Simulation summary

Compound	Space group	System	Method	Remark	Result	measured
BaPt4Al4	P4/nmm	-	r²SCAN	-	mass density 10.39 g cm⁻³; energy relative to the most stable decomposition products 96 meV/atom; cohesive energy 5.31 eV per atom; Fermi-level density of states 0.31 per eV per atom	-
Sr2Y2LiAgSe6	Amm2	-	HSE06	-	atomic volume 25.4 A^3/atom	-
MoWV4	F-43m	-	GGA-PBEsol	-	atomic volume 13.8 A^3/atom	-
monoclinic MoO2 (010)/hexagonal LiO (0001) interface	-	-	r2SCAN+rVV10 with HSE06 band edges	this method failed a lab check: a barrier's change between two metals on one substrate	n-type SBH 3.26 eV; p-type SBH 1.10 eV	-
4H-SiC	-	substitutional Be impurity at the Si site adjacent to a substitutional Ti impurity at the Si site (Be_Si–Ti_Si)	r²SCAN	-	binding energy Eb ((Be_Si-Ti_Si)[0] from Be_Si[0] + Ti_Si[0], > 0 is attractive) 0.20 eV; binding energy Eb ((Be_Si-Ti_Si)[−] from Be_Si[−] + Ti_Si[0], > 0 is attractive) 0.14 eV; binding energy Eb ((Be_Si-Ti_Si)[2−] from Be_Si[2−] + Ti_Si[0], > 0 is attractive) 0.21 eV	-
Ni2P5O15	P2/c	at T = 600 K	r2SCAN+U	-	cubic anharmonic force as a percentage of the harmonic force at classical thermal displacements 21; four-phonon percentage of the total scattering rate of heat-carrying phonons 30; percentage of lattice thermal conductivity from wave-like tunnelling 57	-
KNaAuP	P21/m	-	r2SCAN+rVV10 shifted to the HSE06 gap	-	index of refraction for b-polarized light (589 nm) 3.38; refractive index at 589 nm at 30° to the c axis 2.59; index of refraction at 589 nm along a principal axis tilted 45° from a 3.57	-
InVF6	Fm-3m	-	r2SCAN+U	-	V quadrupolar coupling magnitude 10.3 MHz; highest V NQR frequency 2.20 MHz; electric field gradient (EFG) Vzz at fluorine nuclei 12.9 ×10²¹ V/m²; asymmetry parameter η of the F EFG tensor 0.15	-
C32H16Cl2GeN8	P-1	-	r2SCAN+rVV10	-	electric field gradient (EFG) Vzz at germanium nuclei 4.95 ×10²¹ V/m²; asymmetry parameter η of the Ge EFG tensor 0.26; Ge quadrupolar coupling magnitude 23.4 MHz; highest Ge NQR frequency 3.89 MHz; electric field gradient (EFG) Vzz at chlorine nuclei 16.5 ×10²¹ V/m²; asymmetry parameter η of the Cl EFG tensor 0.04	-
Ca5Si2As6	Pbam	-	r²SCAN	-	mean Bader atomic volume of calcium 14.1 Å^3; mean Bader atomic volume of silicon 15.2 Å^3; mean Bader atomic volume of arsenic 34.6 Å^3	-
CsCe2Cl6	P-31m	-	r2SCAN+U	-	G 3.8 GPa; elastic modulus 10.0 GPa; Poisson's ratio σ 0.33; mass density 2.86 g cm⁻³; bulk modulus B 8.3 GPa; universal anisotropy 2.3	-
Li2In2SiSe6	Cc	-	r2SCANh	-	atomic volume 25.8 A^3/atom	volume = 25.07 Å³/atom (296 K, diffraction)
C13H10N4O5	C2	+3% (010) biaxial strain	r2SCAN+D3(BJ)-ATM	-	energy relative to the unstrained structure 1.398 meV/atom; direction-averaged in-plane stress σip (positive for tension) 0.673 GPa	-
Mg3Ni5O8	R-3m	at T = 600 K	r2SCAN+U	-	grain-interior phonon thermal conductivity parallel to a at 100 nm grain size 7.2 W/(m K); phonon thermal conductivity in the b direction inside one 100 nm grain 7.2 W/(m K); κL ∥ c (within one 100 nm grain) 6.0 W/(m K)	-
thiogallate-type CdAl2S4	-	-	vdW-DF-cx	-	E_f -1.09 eV per atom	-
C2HO2Cl3	P21/c	-	r2SCAN + spin-orbit coupling	-	magnitude of the valence-band spin splitting 0.00 meV; VB spin-splitting coefficient α 0.00 eV Å; CB spin splitting 0.00 meV; conduction band spin splitting parameter αc 0.00 eV Å	-
W2CrMo	P4/mmm	-	GGA-PBEsol	-	atomic volume 14.5 A^3/atom	-
CsLiPuO3	P21/m	-	r²SCAN	-	net magnetic moment μ 0.67 Bohr magnetons per atom	-
SbN2Te2	C2/m	-	r2SCAN+rVV10	metallic, and in good metals electrons carry most of the heat	ratio of bulk modulus to shear modulus 2.16; P-wave velocity VP 2.20 km s⁻¹; transverse elastic wave velocity vt 1.18 km s⁻¹; vm 1.32 km s⁻¹; Debye temp. 127 K; minimum lattice thermal conductivity κ_min 0.27 W/(m K)	-
Na14Li	I4/m	(110) surface	r²SCAN	-	surface energy per unit area 0.24 J m⁻²	-
Rb6VCl8	Fm-3m	-	r2SCAN+U+rVV10	-	electric field gradient (EFG) Vzz at rubidium nuclei 4.50 ×10²¹ V/m²; asymmetry parameter η of the Rb EFG tensor 0.60; Rb quadrupolar coupling magnitude 14.5 MHz; highest Rb NQR frequency 7.69 MHz; electric field gradient (EFG) Vzz at vanadium nuclei 0.00 ×10²¹ V/m²	-
CaTi2O5	Pbam	-	r²SCAN	-	electron effective mass along c 0.91 m₀; electron effective mass along a 13 m₀; electron mass parallel to the b-axis 15 m₀	-
amorphous germanium-silicon-tellurium-selenium (13 at.% Ge, 14 at.% Si, 61 at.% Te and 12 at.% Se)	-	-	r2SCAN with HSE06's shift	a learned potential made the glass	RI at 1550 nm 3.645	-
Ba2RhTiO6	Fm-3m	-	r²SCAN	-	5d-projected local density of states at the Fermi level per eV per barium atom 0.048; 4d-projected local density of states at the Fermi level per eV per rhodium atom 1.67; 3d-projected local density of states at the Fermi level per eV per titanium atom 0.040; 2p-projected local density of states at the Fermi level per eV per oxygen atom 0.27	-
Sr2CoWO6	P-1	-	r2SCAN+U	-	G 43.7 GPa; elastic modulus 120 GPa; Poisson's ratio σ 0.37; mass density 6.83 g cm⁻³; bulk modulus B 149 GPa; universal anisotropy 3.4	-
BaClF	Pnma	-	r²SCAN	-	G 23 GPa; elastic modulus 59 GPa	-
NaPt3O4	Pm-3n	Mn substituting for Pt, 1 in 12	r²SCAN	-	average DOS within approximately ±0.4 eV of the Fermi level 0.162 states/eV per atom; spin polarisation of the electronic states near the Fermi level 25.25 %; total magnetic moment per cell 3.557 Bohr magnetons; max. atomic spin moment ms 3.279 Bohr magnetons	-
CdAlSbS	R3m	at 300 K	r2SCAN+rVV10	-	lattice contribution to the thermal conductivity parallel to a 10 W/(m K); lattice thermal conductivity along the b axis 10 W/(m K); lattice part of the thermal conductivity along c 8.8 W/(m K)	-
CoMnO4	Pmc21	at T = 300 K	r2SCAN+U+rVV10	-	median group speed of heat-carrying modes in the direction of best heat conduction 4.4 km s⁻¹; median lifetime of the phonons responsible for heat conduction along the easiest heat-flow direction 16 ps	-
YInZnS3	Cmcm	substitutional Al impurity at the Zn site (Al_Zn), on 1 of 6 sublattice sites	HSE06	-	computed max. energy gap near EF 2.275 eV; computed electronic gap between occupied and empty levels 0.000 eV	-
Fe3Ge	Fm-3m	+2.4% uniaxial strain along [111], other dimensions held	HSE06	-	average DOS within approximately ±0.2 eV of the Fermi level 0.436 states/eV per atom; spin polarisation of the electronic states near the Fermi level -50.43 %; max. atomic spin moment ms 3.005 Bohr magnetons; energy relative to the unstrained structure -15.05 meV/atom; uniaxial stress (tension positive) -0.983 GPa	unstrained Fe3Ge (Pm-3m): ordered moment = 2.2 μB (for Fe, by magnetisation measurements)
AgSbO3	C2/m	-	r²SCAN	-	average frequency weighted by the Ag partial VDOS 87 cm⁻¹; average frequency weighted by the Sb partial VDOS 232 cm⁻¹; average frequency weighted by the O partial VDOS 455 cm⁻¹	-